First-principles data

When TiYSi2O7 (space group C2) (at 300 kelvin) is calculated with r2SCAN+U, the lattice thermal conductivity κL in the a direction is 8.2 W/(m K), the LTC along the b-axis is 5.8 W/(m K) and the κL,c is 7.4 W/(m K).
We ran the study of a defect (r2SCAN+rVV10, against HSE06's band edges, with one trapped carrier's self-interaction removed) on the Na_i defect in PbS3 (space group P21/m) and found that its formation energy of the defect with the Fermi level at mid-gap, under growth conditions that favour it is 0.71 eV and its formation energy of the interstitial with the Fermi level at midgap, referenced to the pure element is -1.44 eV.
We ran r²SCAN on PbFCl-type PrOCl (space group P4/nmm) and found that its B/G is 2.12, its longitudinal sound velocity is 4.91 km/s, its shear wave velocity is 2.64 km/s, its mean sound velocity vm is 2.95 km/s, its characteristic Debye temperature Θ is 328 K and its minimum lattice thermal conductivity is 0.79 W/(m K).
When amorphous In0.69Zn0.31Ox is calculated with r2SCAN+rVV10 (remark: a learned potential made the glass), the Cahill-Pohl minimum thermal conductivity at 300 K is 0.90 W/(m K), the glass-limit thermal conductivity from Cahill's formula for T ≫ ΘD is 1.0 W/(m K), the longitudinal speed of sound is 4.97 km/s and the transverse elastic wave velocity is 2.47 km/s.
We ran r²SCAN on Pt6MnZr (space group P4/mmm) and found that its N(EF) including spin-orbit coupling is 0.69 per eV per atom and its binding energy per atom relative to free atoms (SOC included) is 5.76 eV per atom.
We ran an optimally tuned hybrid with spin-orbit coupling on defect chalcopyrite In2HgTe4 (r2SCAN+rVV10 optimized structure) and found that its calculated energy band gap is 1.1 eV. Measurements on In2HgTe4 (I-4) find a band gap of 0.86 eV.
We ran r²SCAN on PdScSi (space group P-6m2) and found that its near-Fermi-level density of states (DOS, window half-width ≈ 0.4 eV) is 0.383 states/eV per atom, its polarization-averaged intraband plasma energy is 3.916 eV, its ωp (basal plane) is 3.445 eV, its intraband plasma energy for polarisation parallel to the c axis is 4.719 eV, its ρ0λ averaged over transport directions is 18.27 10⁻¹⁶ Ω m² and its ρλ perpendicular to the c-axis is 24.19 10⁻¹⁶ Ω m².
We ran r²SCAN on NiCoGe2 (space group Pmc21) and found that its cobalt electric field gradient (Vzz) is -1.07 ×10²¹ V/m², its ηQ(Co) is 0.18, its Co quadrupolar coupling magnitude is 10.8 MHz, its frequency of the uppermost Co NQR line is 2.31 MHz, its nickel electric field gradient (Vzz) is 1.61 ×10²¹ V/m² and its ηQ(Ni) is 0.45.
We ran HSE on TaMg2Na3O6 (space group C2/m) and found that its calculated lowest direct bandgap is 6.19 eV, its calculated band gap with SOC is 6.02 eV and its calculated lowest direct bandgap including spin-orbit interaction is 6.12 eV.
When Ag4IrMg5 (space group P4/mmm) is calculated with r²SCAN, the reflection dip wavelength λ_dip is 600 nm and the R at the reflectance dip is 68 %.
When RbTl2NbSe4 (space group I-42m) (at 1 GPa) is calculated with HSE, the min. optical phonon freq. at Γ (imag. as negative) is 26.89 cm⁻¹.
We ran r²SCAN on PbSrBa (space group P4/nmm) and found that its elastic stiffness c13 is 16.77 GPa, its elastic stiffness c33 is 43.92 GPa, its elastic stiffness c44 is 10.08 GPa, its νH is 0.262, its polycrystalline P-wave velocity is 2.693 km/s and its polycrystalline transverse sound velocity is 1.530 km/s.
When Ag2LaBa (space group Pmn21) is calculated with r²SCAN (remark: metallic, and in good metals electrons carry most of the heat), the B/G is 2.87, the longitudinal sound velocity is 2.85 km/s, the shear wave velocity is 1.39 km/s, the mean sound velocity vm is 1.56 km/s, the characteristic Debye temperature Θ is 147 K and the minimum lattice thermal conductivity is 0.31 W/(m K).
When the (11-20) surface of Y3CuSiS7 (space group P63) (ending in Y over YS, from the bulk band edges) is calculated with r²SCAN, the surface ionization potential (IP) is 4.5 eV.
We ran r2SCAN+rVV10 on AuSrBa (space group C2/m) and found that its Sr quadrupolar coupling magnitude is 4.41 MHz and its frequency of the uppermost Sr NQR line is 0.717 MHz.
We ran r2SCAN with independent particles and HSE06's gap, where absorption reaches 1 per μm on Bi3O4Cl (space group C2/c) (at the r²SCAN equilibrium geometry) and found that its calculated Eg^opt is 3.73 eV. Experiment gives Bi3O4Cl (C2/c) an optical gap of 2.79 eV (powder, indirect).